[r²SCAN+rVV10] Cs2BaTe2 (P-3m1): net magnetic moment μ = 0.00 μB/atom
[r²SCAN+rVV10] LiBaPo3 (Cmcm): net magnetic moment μ = 0.00 μB/atom
[r²SCAN+rVV10] CdO (Fm-3m): theoretical density = 8.28 g/cc, decomposition energy (negative if stable) = -347 meV per atom, energy of cohesion = 3.40 eV per atom; vs experimental value: density = 8.2386 g/cm³ (rock salt, 300 K, X-ray density), cohesive energy = 148 kcal/mol, or 3.21 eV per atom
[PET-OMAD-S+D3(BJ) (machine-learned potential)] wurtzite aluminium nitride, at 10 GPa: average lattice thermal conductivity at 300 K = 416.9 W/mK, lattice thermal conductivity perpendicular to the c axis at 300 K = 425.2 W/mK, κph ∥ c at 300 K = 400.2 W/mK, isotopically pure lattice thermal conductivity κ_pure at 300 K, averaged over x, y and z = 417.6 W/mK; vs experimental value: AlN (P63mc) at ambient pressure: thermal conductivity = 180 W/(m K) (ceramic, sintered); AlN (hexagonal, P63mc) at ambient pressure: thermal conductivity = 285 W/(m K)
[DFT-r2SCAN] Li2CuGe (Fm-3m): spectral width of the hyperbolic region = 0.00 eV, CIELAB chroma = 17, CIE L* = 77, color coordinate a* = 10, color coordinate b* = -13, minimum plasma energy over polarizations = 7.60 eV
[PBE+D3] GaAl3As4 (I-42m) (remark: doubtful): conduction-band effective mass = 0.11 m0
[DFT-PBE] AuCu3-type ScIn3 (Pm-3m), on the lattice of YIn3: density of states within about 0.2 eV of the Fermi energy = 0.508 states/eV per atom, average electron speed at the Fermi level = 6.436 10⁵ m/s
[r²SCAN+rVV10] Rb4PdSb4 (C2/m): theoretical density = 4.69 g/cc, decomposition energy (negative if stable) = 53 meV per atom, energy of cohesion = 2.62 eV per atom
[the DFT code (rVV10)] Cd ZIF with F at position 2 and F at 4 and 5: RI = 1.260, relative static permittivity εr(0) = 2.00, theoretical density = 1.16 g/cc
[r²SCAN+U+rVV10] perovskite lutetium manganite: calculated minimum direct band gap = 0.51 eV; vs experimental value: LuMnO3 (P63cm): smallest direct gap = 1.5 eV (film, direct Tauc plot)
[r²SCAN+rVV10] RaBa3Ta2O9 (P-3c1): ΔHf = -3.24 eV per atom
[DFT-r2SCAN] TlAuO2 (Cmcm) (remark: or more): hole effective mass in the heaviest direction = 50 m0